alpha-As2Te3 (C2/m): calculated and measured properties

Electron mass
- calculated, r2SCAN+D3(BJ): 0.138 m_e
- calculated, rev-vdW-DF2: 0.167 m_e
- calculated, r2SCAN+rVV10: 0.19 m_e
- calculated, DFT (r2SCAN): 0.19 m_e
- calculated, r2SCAN+D4: 0.19 m_e
- measured: 0.36 m_e (300 K)

Density
- calculated, DFT-PBE: 5.73 g/cm³
- calculated, vdW-DF3-opt2: 6.18 g/cm³
- calculated, r2SCAN+rVV10: 6.04 g/cm³
- calculated, DFT (r2SCAN): 5.74 g/cm³
- calculated, rev-vdW-DF2: 6.15 g/cm³
- calculated, r2SCAN+D3(BJ): 6.097 g/cm³
- calculated, r2SCAN+D4: 5.98 g/cm³
- calculated, hybrid DFT (HSE06): 5.85 g/cm³
- calculated, optB86b-vdW: 6.19 g/cm³
- calculated, HSE06+D3: 6.188 g/cm³
- measured: 6.25 g/cm³ (monoclinic)

Lattice thermal conductivity at 300 K
- calculated, Boltzmann equation in r2SCAN+rVV10: 1.26 W/(m K)
- calculated, Boltzmann equation in PET-MAD (on a structure that the potential relaxed and DFT didn't), by the Boltzmann equation in a learned potential: 1.3 W/(m K)
- calculated, Boltzmann equation in PET-MAD, on a structure that the potential relaxed and DFT didn't, by the Boltzmann equation in a learned potential: 1.32 W/(m K)
- calculated, r2SCAN+rVV10: 1.3 W/(m K)
- measured: 0.025 W/(cm K), or 2.5 W/(m K) (thermal conductivity, 300 K, lattice part)

Transverse speed of sound
- calculated, r2SCAN+rVV10: 1.74 km/s
- measured: 1 km/s (single crystal)

Bulk modulus
- calculated, revPBE+D3: 42 GPa
- calculated, DFT-PBE: 14.4 GPa
- calculated, BEEF-vdW, Reuss's bound, as under hydrostatic pressure: 13.7 GPa
- calculated, r2SCAN+rVV10, Reuss's bound, as under hydrostatic pressure: 23.4 GPa
- calculated, HSEsol: 27.6 GPa
- calculated, SCAN, Reuss's bound, as under hydrostatic pressure: 17 GPa
- calculated, r2SCAN+D3, Reuss's bound, as under hydrostatic pressure: 22.9 GPa
- calculated, HSE06+D3, Reuss's bound, as under hydrostatic pressure: 37.9 GPa
- calculated, revTPSS: 23.8 GPa
- calculated, DFT (r2SCAN): 18.3 GPa
- calculated, PBE0: 15.3 GPa
- calculated, r2SCAN+D3: 25.7 GPa
- calculated, DFT (LDA): 37.5 GPa
- calculated, DFT-PBEsol: 31.1 GPa
- measured: 24 GPa (powder, high-pressure X-ray diffraction)

Cohesive energy
- calculated, DFT-PBE: 2.65 eV/atom
- calculated, the RPA on formation and cohesion (on r2SCAN's orbitals): 2.46 eV/atom
- calculated, diffusion Monte Carlo on cohesion (with LDA's fixed nodes): 2.59 eV/atom
- calculated, DFT (r2SCAN): 2.51 eV/atom
- calculated, r2SCAN+rVV10: 2.73 eV/atom
- measured: 2.64 eV per atom (heats of formation)